With r2SCAN+D4, we obtain for CsCl-type KH [Pm-3m] (+2.4% biaxial strain in the (001) plane) a calculated band gap of 2.72 eV.
With HSE06, we obtain for C16H20CoN14 [P-1] a calculated band gap of 3.65 eV.
With LDA (VWN), we obtain for CdAlAsS [R3m] a calculated band gap of 1.02 eV.
Calculations on La2Ti2O7 [P2_1] with HSE06 yield a calculated band gap of 4.48 eV. When it is measured, the optical gap is 4.0 eV.
With HSE06, we obtain for zinc-blende BP (uniaxially strained by -2.4% along [001], zero transverse strain) a calculated band gap of 1.53 eV. In the lab, unstrained BP (F-43m) shows a band gap of 2.0 eV (300 K).
With LAK, we obtain for Y6In2O [Fm-3m] a calculated band gap of 0.00 eV.
With HSE06, we obtain for LiAuIn2Se4 [I-42m] a calculated band gap of 1.14 eV.
Calculations on Cd2TeSO8 [P-4m2] (at 0.5 GPa) with LDA (remark: doubtful: the cell may not be fully relaxed) yield a calculated band gap of 1.96 eV.
Calculations on NiZrTe2 [Cmce] with HSE06 yield a calculated band gap of 0.00 eV.
With r2SCANh, we obtain for CuInSeS [I2_12_12_1] a calculated band gap of 0.90 eV. In experiments on CuInSeS (alloy, I-42d), the band gap is 1.2 eV.
With PBEsol+SOC, we obtain for WPt2Al [P4/mmm] (lattice fixed to that of WRh2Al) a calculated band gap of 0.00 eV.
With HSE06, we obtain for BaSbF7 [P-1] a calculated band gap of 5.66 eV.